| Formula | Symmetry | Functional | Volume per atom [Å³/atom] | observed |
|---|---|---|---|---|
| hexagonal BiNa3 | P6_3/mmc, hexagonal | r2SCAN | 31 | - |
| O4SSr | P6_222, hexagonal | r2SCAN | 17 | O4SSr (Pnma): volume = 12.79 Å³/atom (diffraction) |
| B2 HfOs | - | revTPSS | 17 | volume = 16.99 Å³/atom (diffraction) |
| sodium zinc niobium oxide NaZnNb3O9 | P3c1, trigonal | r2SCAN | 12 | - |
| iron oxide FeO | P-4m2, tetragonal | r²SCAN+U | 12 | FeO (R-3m): volume = 10.07 Å³/atom (8 K, diffraction) |
| intermetallic MgPdAl | P4/nmm, tetragonal | r2SCAN | 17 | - |
| iron molybdenum oxide Fe7MoO12 | P1, triclinic | r²SCAN+U | 11 | - |
| RbGd3O4F2 | P-3m1 | r²SCAN+rVV10 | 15 | - |